{"formula": "hcp Ti", "experimental value": "volume = 17.66 Å³/atom (diffraction)", "xc": "r2SCAN", "volume [Å³/atom]": 17.3}
{"formula": "Cu", "case": "at 3 GPa", "experimental value": "Cu (Fm-3m) at ambient pressure: volume = 11.50 Å³/atom (diffraction)", "xc": "GFN1-xTB (tight binding)", "volume [Å³/atom]": 13.4}